First-principles data

We ran r2SCAN+rVV10 on tetragonal AlGaAs2 (112) [zincblende (110)]/TiO2 (112) (I41/amd) and found that its work per unit area to separate the interface into two free surfaces is 0.56 J/m2, its shortest nearest-neighbour distance across the interface is 1.74 angstrom and its interface dipole Δ is -0.08 eV. We ran r²SCAN on Ba5Sr4In4 in Cm and found that its largest magnetic moment from the spin density integrated over an atomic sphere is 0.13 μ_B. When As on Si's site in MgSiP2 in Pna21 (in the growth that favours it most) is calculated with r2SCAN with HSE06 band edges, the ΔE_f(q = +1) with the Fermi energy at the VBM is 0.08 eV, the ΔE_f(q = 0) with the Fermi energy at the VBM is 1.57 eV and the ΔE_f(q = -1) with the Fermi energy at the VBM is 3.48 eV. We ran r²SCAN on the Mg-Zr-In compound MgZr6In in P4/mmm, No. 123 and found that its 450 nm reflectance is 51 %, its 550 nm reflectance is 54 %, its 633 nm reflectance is 59 % and its 650 nm reflectance is 60 %. We ran PET-OMAD-S (machine-learned potential) on Ta4Nb3 in P6/mmm and found that its bulk modulus K is 172 GPa. We ran HSE06 with spin–orbit coupling on Cu9SbAs2S12 in I-42m and found that its electrical conductivity per relaxation time σ/τ of the undoped material at 300 K is 1.5e-05 ×10¹⁸ per Ω m s, its electrical conductivity per relaxation time σ/τ of the undoped material at 600 K is 0.019 ×10¹⁸ per Ω m s and its electrical conductivity per relaxation time σ/τ of the undoped material at 900 K is 0.25 ×10¹⁸ per Ω m s. We ran r²SCAN on the Y-Sc-Al compound Y6Sc2Al in P42/mnm, No. 136 and found that its density is 4.07 g/cm^3. When As4S4 in C2/c, No. 15 is calculated with HSE, the calculated smallest direct gap is 2.53 eV. We ran r²SCAN on the Ca-Au compound Ca5Au2 in C2/c, No. 15 and found that its CIELAB lightness L* is 85, its a* is -2, its b* is 1 and its chroma (C*_ab) is 2. When C16H12Cl2HgN4O2 in P-1, No. 2 is calculated with r2SCAN+rVV10, the C45 is -3.2 GPa, the C46 is -3.0 GPa and the C56 is 1.6 GPa. We ran HSE on the yttrium chromium nitride Y2CrN4 in P21/m, No. 11 and found that its calculated smallest direct gap is 2.31 eV and its calculated electronic band gap E_g with SOC included is 2.21 eV. When the Zr-Ru-Zn compound Zr2RuZn in P4/mmm, No. 123 is calculated with r²SCAN, the Bader volume averaged over Zr sites is 14.6 Å^3, the Bader volume averaged over Ru sites is 22.7 Å^3 and the Bader volume averaged over Zn sites is 19.5 Å^3. We ran r2SCAN+rVV10 with HSE06 band edges on an I-for-Te substitution in indium gallium telluride InGa2Te3 in C2/m, No. 12 (site 4i at 0.47 0 0.68) and found that its E(+/−) - E_VBM is 1.08 eV and its E_CBM - E(+/−) is 0.54 eV. When C16H20N8O8Zn in P-1, No. 2 is calculated with r2SCAN+rVV10, the C11 is 26.1 GPa, the C12 is 17.8 GPa, the C13 is 16.6 GPa, the C22 is 42.5 GPa, the C23 is 24.0 GPa and the C33 is 24.0 GPa. We ran r2SCAN with HSE06 band edges on the barium hafnium nitride BaHfN2 in P4/nmm, No. 129 and found that its p-type Fermi-level pinning energy relative to the valence band maximum is 0.30 eV and its n-type Fermi-level limit below the conduction band edge is -0.91 eV. We ran r²SCAN on the La-Ag-Ga compound La3Ag2Ga7 in R-3m, No. 166 and found that its real part of the dielectric constant at a wavelength of 633 nm is -3.3 and its imaginary part of the relative permittivity at 633 nm is 30. When CaB2S4 in Cccm, No. 66 is calculated with r²SCAN, the modulus of rigidity is 34.8 GPa, the elastic modulus (E) is 85.9 GPa, the Poisson ratio is 0.23, the density is 2.50 g/cm^3, the incompressibility K is 51.2 GPa and the universal elastic anisotropy index is 0.97. When Sr2MgAs2 in Ibam is calculated with r2SCAN+rVV10, the c-axis hole effective mass is 0.38 m0, the hole effective mass along b is 0.44 m0 and the hole effective mass along [100] is 3.4 m0. We ran r2SCAN+rVV10 shifted to the HSE06 gap on C15H14BrCuN3O2 in P-1, No. 2 and found that its absorption threshold for vertical transitions at α = 1 μm⁻¹ is 3.93 eV, its calculated absorption onset energy minus bandgap is 0.56 eV, its absorption threshold for vertical transitions at α = 10 μm⁻¹ is 5.08 eV, its absorption coefficient at 589 nm from direct transitions is 0.00 per μm and its ideal PCE at 0.5 μm absorber thickness (direct transitions only) is 0.7 %. We ran r²SCAN on the Sr-Fe-Al compound SrFeAl9 in P63/mmc, No. 194 and found that its modulus of rigidity is 37.1 GPa, its elastic modulus (E) is 95.9 GPa, its Poisson ratio is 0.29, its density is 3.26 g/cm^3, its incompressibility K is 73.8 GPa and its universal elastic anisotropy index is 1.6. When Li2CaSiO4 in I-42m, No. 121 is calculated with HSE, the volume is 10.3 Å³/atom. In the lab, Li2CaSiO4 (I-42m) shows a volume of 10.33 Å³/atom (diffraction). We ran r2SCAN+rVV10 on rhombohedral As (0001)/tetragonal Ti5Te4 (100) and found that its work per unit area to separate the interface into two free surfaces is 0.30 J/m2, its shortest nearest-neighbour distance across the interface is 2.50 angstrom and its contact potential difference (CPD) is 0.85 eV. We ran r²SCAN on the La-Ga-Sn compound La6GaSn2 in P-62m, No. 189 and found that its n(La 5d) per atom summed over filled states is 2.1, its band center ε_5d − E_F of occupied La states is -1.24 eV, its n(La 4f) per atom summed over filled states is 0.1, its band center ε_4f − E_F of occupied La states is -0.89 eV, its n(Ga 4s) per atom summed over filled states is 1.2 and its band center ε_4s − E_F of occupied Ga states is -5.67 eV. When B4N2PAs in P3m1, No. 156 (+0.75% shear strain between [11-20] and [0001]) is calculated with r²SCAN (remark: without LO-TO splitting), the highest phonon wavenumber at q = 0 (without LO–TO splitting) is 1003 cm⁻¹. We ran r2SCAN+U+rVV10 on the rubidium silver chromium bromide Rb3Ag2CrBr9 in P-3m1, No. 164 and found that its formation energy per atom is -1.20 eV per atom. We ran r²SCAN on the Tc-Co-Al compound TcCo2Al4 in R-3m, No. 166 and found that its formation energy per atom is -0.35 eV per atom. When pyrite CoS2 is calculated with r2SCAN+D3, the C33 is 204 GPa, the C44 is 80.9 GPa and the C66 is 80.9 GPa. When the rhodium germanide RhGe in Pnma, No. 62 is calculated with r²SCAN, the C44 is 80.2 GPa, the C55 is 85.7 GPa and the C66 is 95.2 GPa. When a (100) film of SrPdAuAs2 (about 9 Å thick (on the ordered crystal's own axes), with Cu for the outermost Au) is calculated with GGA-PBEsol, the work function Φ is 3.97 eV. When the Sr-Pd-Zn-Al compound SrPd4Zn2Al in R-3m, No. 166 is calculated with r²SCAN, the n(Pd 4d) per atom summed over filled states is 9.5, the band center ε_4d − E_F of occupied Pd states is -3.33 eV, the n(Zn 3d) per atom summed over filled states is 10, the band center ε_3d − E_F of occupied Zn states is -7.36 eV, the n(Al 3p) per atom summed over filled states is 2.3 and the band center ε_3p − E_F of occupied Al states is -4.14 eV. When holes in CdO in Pm-3m is calculated with HSE06 with spin–orbit coupling, the thermoelectric power at 600 K and a carrier density of 1e+18 cm⁻³ is -9 uV/K, the thermoelectric power at 600 K and a carrier density of 1e+19 cm⁻³ is -5 uV/K, the thermoelectric power at 600 K and a carrier density of 1e+20 cm⁻³ is 34 uV/K and the thermoelectric power at 600 K and a carrier density of 1e+21 cm⁻³ is 146 uV/K. We ran r2SCAN+rVV10 on the sodium protactinium chloride Na3PaCl7 in Cm, No. 8 and found that its energy offset ΔE to the next same-spin valence band is 2.21 eV and its magnitude of the VBM offset between spin channels is 2.22 eV.